orthorhombic Cu2GeSSe2 (Cmc21, #36), -1.2% (010) biaxial strain / PBEsol / volume per atom 19.7 Å3/atom
cubic Pr4Te3Se (Pm-3m, #221) / r2SCAN+rVV10 / volume per atom 31.4 Å3/atom
orthorhombic Ag3Cu (Pmm2, #25) / SOGGA / volume per atom 15.2 Å3/atom
rhombohedral Y3Ni7Ga2 (R-3m, #166) / r²SCAN / volume per atom 14.8 Å3/atom
MnPd5 (Cmmm) / r²SCAN / volume per atom 14.9 Å3/atom
monoclinic Fe3Pt (P2/m, #10) / EAM (force field) / volume per atom 11.6 Å3/atom [lab value: Fe3Pt (Pm-3m): volume = 14.49 Å³/atom (diffraction)]
trigonal CsLiCdO2 (P3m1, #156) / MS-PBEl / volume per atom 17.8 Å3/atom
scheelite LuNbO4 / HSE06 / volume per atom 11.9 Å3/atom